{"formula": "CaY3Se4", "sg": "I4/mmm", "xc": "r2SCAN", "daylight transmission at 10 nm thickness [%]": 86, "hyperbolic bandwidth [eV]": 0.05, "interband ε2 averaged over 800–2500 nm": 15}
{"formula": "K5YbMo4O16", "sg": "C2/c", "xc": "r2SCAN", "per-atom electron population of the occupied K(3p) states": 6.0, "band center ε_3p − E_VBM of occupied K states [eV]": -11.17, "per-atom electron population of the occupied Yb(5d) states": 1.2, "band center ε_5d − E_VBM of occupied Yb states [eV]": -2.92, "per-atom electron population of the occupied Yb(4f) states": 13, "band center ε_4f − E_VBM of occupied Yb states [eV]": -1.24}
{"formula": "double perovskite NaBa2ReO6", "xc": "r2SCAN", "bulk modulus B0 [GPa]": 94}
{"formula": "orthorhombic Ag3PS4(110) covered by orthorhombic CuSe2(001)", "xc": "r2SCAN+rVV10", "remark": "this method failed a lab check: work of separation", "work of separation (WoS) [J/m2]": 0.59}
{"formula": "Li2AgGe", "sg": "R-3m", "xc": "r2SCAN", "reflectivity for light of wavelength 450 nm [%]": 27, "reflectivity for light of wavelength 550 nm [%]": 36, "reflectivity for light of wavelength 633 nm [%]": 63, "reflectivity for light of wavelength 650 nm [%]": 66}
{"formula": "amorphous Si49C40N11 at 2.800 g/cm³", "xc": "r2SCAN+rVV10", "remark": "a learned potential made the glass; this method failed its lab check; its conductivities tend to be low", "thermal conductivity (Allen-Feldman, 600 K) [W m-1 K-1]": 1.70}
{"formula": "KAgPu2Cl8", "sg": "P2/m", "xc": "r2SCAN+U", "band center ε_5f − E_VBM of occupied Pu states [eV]": -0.49, "per-atom electron population of the occupied Cl(3p) states": 5.4, "band center ε_3p − E_VBM of occupied Cl states [eV]": -2.66}
{"formula": "LiFe3O4", "sg": "P-1", "xc": "r2SCAN+U shifted to the HSE06 gap", "theoretical energy difference ΔE (absorption onset minus band gap) [eV]": 0.03, "lowest photon energy with direct absorption coefficient α_dir ≥ 10 μm⁻¹ [eV]": 1.45, "limiting efficiency of a 0.5-micrometre-thick solar cell based on the direct absorption spectrum [%]": 32.2}
{"formula": "V3Co2PN", "sg": "Fd-3m", "xc": "PBEsol", "bulk modulus B0 [GPa]": 291}
{"formula": "CoMn5Se12", "sg": "C2/m", "xc": "r2SCAN+rVV10", "ħω_p [eV]": 1.85, "Fermi velocity vF (rms) [×10⁵ m/s]": 3.10, "electrical resistivity times electron MFP [×10⁻¹⁶ Ω m²]": 48.4, "lowest Drude plasma frequency [eV]": 1.41, "max. plasma freq. [eV]": 2.03, "electrical resistivity times electron mean free path (ρ·λ) for transport along the best axis [×10⁻¹⁶ Ω m²]": 39.1}
{"formula": "Y2AlGe2", "sg": "Immm", "xc": "r2SCAN", "unscreened free-electron (Drude) plasma energy [eV]": 4.45, "lowest unscreened intraband plasma energy over electric-field directions [eV]": 3.20, "lowest plasmon energy [eV]": 14.99, "solar absorptance at zero transmittance [%]": 47, "daylight transmission at 10 nm thickness [%]": 26, "hyperbolic bandwidth [eV]": 0.00}
{"formula": "MgZnSe2", "sg": "R3m", "case": "at 300 K", "xc": "r2SCAN+rVV10", "median mean free path of heat carriers [nm]": 72, "median group speed of heat-conducting phonon modes [km/s]": 2.2, "τ_median of heat-conducting phonons [ps]": 35}
{"formula": "spinel HgCr2S4", "xc": "vdW-DF2", "local spin moment on Cr [μ_B]": 2.77, "observed": "ordered moment 2.7 μB (for Cr, give or take 0.1, at 1.5 K, by neutron diffraction, on a powder)"}
{"formula": "Na2Ag2CdBr6", "sg": "C2/m", "xc": "r2SCAN+rVV10", "volume per atom [A^3/atom]": 26.1}
{"formula": "Zr3NbPd8", "sg": "C2/m", "xc": "PBEsol", "crystallographic density Dx [g/cm^3]": 10.25, "mean distance to the closest neighbouring atom [Å]": 2.754, "lattice parameter b [Å]": 8.541, "c-axis lattice parameter [Å]": 4.802, "lattice angle β of the conventional cell [degrees]": 116.3, "average distance from the Zr site to its 12 nearest neighbors [Å]": 2.904}
{"formula": "CsAlSi7P2", "sg": "P21/m", "xc": "HSE06", "theoretical lowest direct bandgap [eV]": 0.83, "crystallographic density Dx [g/cm^3]": 2.86, "formation energy with respect to competing phases [meV atom⁻¹]": 66}